Compound & Space group & Case & Method & Result & experiment \\
\hline
SnFeMn2N & No. 123 & - & r2SCAN meta-GGA & μ_0M_s 0.47 T; spin polarization of the density of states at the Fermi level -11 % & - \\
Ca2Ge3O8 & C2/m & Co on Ge's site, site 2a at 0 0 0 & r2SCAN with HSE06 band edges & unpaired electron count at charge +1 2; unpaired electron count at charge 0 1; unpaired electron count at charge -1 0.00; unpaired electron count at charge -2 3 & - \\
CsMnBr3 & P63/mmc & - & revPBE & orientation-averaged shear modulus G 2.70 GPa; polycrystalline elastic modulus E 7.28 GPa; effective isotropic Poisson ratio 0.350; C11 13.1 GPa; C12 4.9 GPa; C13 2.7 GPa & - \\
Ir3ZrSi2 & No. 12 & - & r2SCAN meta-GGA & unscreened plasma frequency 2.33 eV; rms band velocity at the Fermi level 2.60 ×10⁵ m/s; ρ_0λ product 26.0 ×10⁻¹⁶ Ω m²; smallest intraband plasma frequency 1.64 eV; ħω_p (max) 2.75 eV; product of bulk resistivity and mean free path (ρ_0λ) along the optimal axis 19.3 ×10⁻¹⁶ Ω m² & - \\
Y6GeTe3S2 & No. 12 & - & r2SCAN+rVV10 & DOS-weighted average of E − E_F over occupied Te 5s states -12.48 eV; number of electrons in occupied 5p states per Te atom 4.6; DOS-weighted average of E − E_F over occupied Te 5p states -4.09 eV; number of electrons in occupied 3p states per S atom 4.6; DOS-weighted average of E − E_F over occupied S 3p states -5.44 eV & - \\
SnMg2SiN4 & No. 121 & - & r2SCAN meta-GGA & ε_s 8.9 & - \\
ε-SnCu3 & No. 59 & - & r2SCAN meta-GGA & B_0 124 GPa & bulk modulus = 113.8 GPa (ultrasonic pulse-echo) \\
ZrLaN2 & No. 166 & - & r2SCAN meta-GGA & B_0 189 GPa & - \\